Nb5Ru6Ga [C2/m] by r2SCAN -> average volume per atom 15.4 Å³ per atom
Ta3VC4 [Pm-3m] by PBEsol -> average volume per atom 10.5 Å³ per atom
La2RhIrGe4 [Amm2] by r2SCAN -> average volume per atom 20.8 Å³ per atom
SrScRuO6 [P312] by r2SCAN -> average volume per atom 14.2 Å³ per atom
IrAg7 [Fm-3m], -1.5% biaxial strain in the (001) plane by r2SCAN -> average volume per atom 16.6 Å³ per atom
CaPt3Al6 [P21/m] by r2SCAN -> average volume per atom 17.5 Å³ per atom
C12H15Cl2O4P [P21] by r2SCAN+rVV10 -> average volume per atom 10.2 Å³ per atom
L10 PdZn [P4/mmm] by vdW-DF-C09 -> average volume per atom 13.7 Å³ per atom; vs experiment: volume 14.06 Å³/atom (diffraction)
ZrAgIn [Cmcm] by HSE06 -> average volume per atom 20.5 Å³ per atom
Y6AlS5 [C2/m] by r2SCAN -> average volume per atom 22.2 Å³ per atom
MgPt3O8 [R-3m] by HSE06+D3(BJ) -> average volume per atom 11.4 Å³ per atom
AuCu [R-3m] by optPBE-vdW -> average volume per atom 15.6 Å³ per atom; vs experiment: AuCu (P4/mmm): volume 14.39 Å³/atom (diffraction)